Calculated properties

| compound | space group | system | method | remark | result | expt. |
|---|---|---|---|---|---|---|
| Tl2MgSnTe4 | I-42m | (110) surface | r²SCAN+rVV10 | - | surface energy 0.30 J/m² | - |
| TeI4 (tellurium tetraiodide) | P-1 | Se_I center (1-fold site), 1 in every 24 substituted | rVV10 | - | lattice constant a 7.066 Å; lattice constant b 7.200 Å; lattice constant c 8.450 Å; mean distance from the doped site to its nearest neighbour 2.463 Å; change in volume per atom -1.857 % | - |
| melt-quenched amorphous cobalt-aluminum-scandium-boron (55 at.% Co, 18 at.% Al, 5 at.% Sc and 22 at.% B) | - | - | r²SCAN | a learned potential made the glass | density 6.58 g/cm³ | - |
| SnS(100)/Ag5SbS4(010) | - | - | r²SCAN+rVV10 | - | work of separation 0.297 J/m²; shortest distance across 3.14 Å; interface dipole -0.435 eV | - |
| TlAgTiTe3 | P21/m | - | r²SCAN+rVV10 | - | shear modulus 17 GPa; Young's modulus 45 GPa | - |
| GaAlSb2 | P-4m2 | - | r²SCAN | - | powder d 135 pm/V; largest d with pump and harmonic polarised alike 185 pm/V; Miller ratio 0.092 pm/V | - |
| Lu5GaS9 | P-1 | Si on Ga's site, in the growth that favours it most | r²SCAN with HSE06 band edges | - | formation energy with Fermi level in mid gap -0.02 eV | - |
| 8H perovskite NaBa4Ru3O12 | - | 99Ru Mössbauer resonance | r²SCAN | - | mean isomer shift against Ru metal 0.05 mm/s | - |
| InYAuAg | F-43m | - | LDA | - | lowest optical phonon at the zone centre (negative if imaginary) 82.39 cm⁻¹ | - |
| TaMoSSe3 | P3m1 | As substituting for S (next to 3 Mo), 1 in 6 | rVV10 | - | density of states within about 0.4 eV of the Fermi level 0.493 states/eV per atom | - |
| W2B (ditungsten boride) | I4/mcm | (001) face | r²SCAN | - | work function 5.02 eV | - |
| sulvanite-type Cu3TaSe4 | P-43m | - | HSE | - | calculated least direct gap 3.03 eV | - |
| MgPd5Cd2 | I4/mmm | - | HSE | - | calculated band gap 0.00 eV | - |
| CaYGa2 | P4/mmm | - | r²SCAN | - | volume 23.4 Å³ per atom | - |
| PdZn5 | Cmmm | - | r²SCAN | - | width of hyperbolic range 0.00 eV; mean interband ε2 from 800 to 2500 nm 19 | - |
| BaSrF4 | P4/nmm | 2/2 superlattice | GGA-PBEsol | - | bulk modulus 67 GPa | - |
| Ca4PdAgAu2 | R-3m | - | r²SCAN | - | elastic constant (C11) 80.3 GPa; elastic constant (C12) 38.3 GPa; elastic constant (C13) 35.5 GPa; elastic constant (C33) 87.0 GPa; elastic constant (C44) 19.8 GPa; elastic constant (C14) -2.2 GPa | - |
| Ce2Mg17Ru4 | I-42m | - | r²SCAN | - | volume 21.1 Å³ per atom | - |
| CaSiAs2 | I-42d | - | r²SCAN | - | mean Bader charge (Ca) 1.48 e; mean Bader charge (Si) 1.49 e; mean Bader charge (As) -1.48 e | - |
| SrCuInTe3 | P21/m | - | r²SCAN+rVV10 | - | electron mass (along b) 0.24 m_e; electron mass (at 14° from a) 0.52 m_e; electron mass (at 14° from the normal to the ab plane) 1.5 m_e | - |
| Zr2In2N | R-3m | - | r²SCAN | - | density of states within about 0.2 eV of the Fermi level 0.446 states/eV per atom; Drude plasma energy (mean over directions) 4.160 eV; Drude plasma energy (in the basal plane) 4.504 eV; Drude plasma energy (along c) 3.368 eV; resistivity times mean free path, ρλ (mean over directions) 16.88 10⁻¹⁶ Ω m²; resistivity times mean free path, ρλ (in the basal plane) 16.02 10⁻¹⁶ Ω m² | - |
| Zr2Co3Al | P63/mmc | - | LDA | - | density of states within about 0.4 eV of the Fermi level 0.986 states/eV per atom | - |
| MgGaF5 | Immm | - | r²SCAN | - | field gradient Vzz (Mg) -3.58 ×10²¹ V/m²; field gradient's asymmetry (Mg) 0.56; quadrupole coupling size (Mg) 17.2 MHz; highest NQR line (Mg) 4.90 MHz; field gradient Vzz (Ga) -1.17 ×10²¹ V/m²; field gradient's asymmetry (Ga) 0.06 | - |
| Mg6Pt5Ag | P2/m | - | r²SCAN | - | volume 15.8 Å³ per atom | - |
| B2 HfCo | Pm-3m | - | r²SCAN+D4 | - | volume 15.8 Å³ per atom | volume 15.84 Å³/atom (diffraction) |
| orthorhombic chromium orthovanadate | - | - | r²SCAN+U | - | shear modulus 63.2 GPa; Young's modulus 159 GPa; Poisson ratio 0.26; density 4.01 g/cm³; hydrostatic bulk modulus 103 GPa; universal anisotropy index 0.35 | bulk modulus 63 GPa (CrVO4-type) |
| Si0.84375Ge0.15625/Si0.875Sn0.125 on Si0.5Ge0.5(001) | - | - | HSE06 with spin–orbit coupling | - | electron barrier from the first layer into the second 0.153 eV; hole barrier from the first layer into the second -0.158 eV; calculated first layer's gap 0.849 eV; calculated second layer's gap 0.844 eV | - |
| GaAs (gallium(III) arsenide) | - | Cu_Ga-v_As pair | HSE | the host may rearrange around Cu_Ga–v_As(-3); v_As can rearrange into a lower defect | binding energy (positive if they attract) (Cu_Ga(-2) + v_As(-1) → Cu_Ga–v_As(-3)) 0.19 eV | - |
| Sr2AuO2Br | R-3m | - | GGA-PBEsol | - | lowest optical phonon at the zone centre (negative if imaginary) 52.95 cm⁻¹; mean electronic relative permittivity 4.006; long-wavelength refractive index (mean over directions) 2.002; birefringence (extraordinary less ordinary index) -0.006 | - |
| La2Ru2Sn2N | C2/m | - | r²SCAN | - | states at the Fermi level per eV per atom of its element (La 5d) 0.52; states at the Fermi level per eV per atom of its element (La 4f) 0.092; states at the Fermi level per eV per atom of its element (Ru 4d) 0.70; states at the Fermi level per eV per atom of its element (Sn 5s) 0.022; states at the Fermi level per eV per atom of its element (Sn 5p) 0.26; states at the Fermi level per eV per atom of its element (N 2p) 0.21 | - |
| AlNbO4 | P2 | P substituting for O (site 4 of 6), 1 in 24 | SCAN+rVV10 | - | calculated widest gap near the Fermi level 1.362 eV; calculated gap between filled and empty levels 1.362 eV | - |
| Co4SnSb12 | Im-3 | - | r²SCAN | - | plasma frequency 2.88 eV; rms Fermi velocity 4.36 ×10⁵ m/s; resistivity times mean free path 28.2 ×10⁻¹⁶ Ω m² | - |